According to DFT (PBEsol), Se1 Ti2 in P63/mmc, #194 has a volume per atom of 17 Å^3/atom. Experimentally, Se1 Ti2 (Pnnm) has a volume of 16.46 Å³/atom (diffraction).
At the SevenNet-l3i5 (machine-learned potential) level, Ge1 O4 Sr2 in Ama2, #40 (-2% isotropic strain within the (010) plane) shows a volume per atom of 16 Å^3/atom.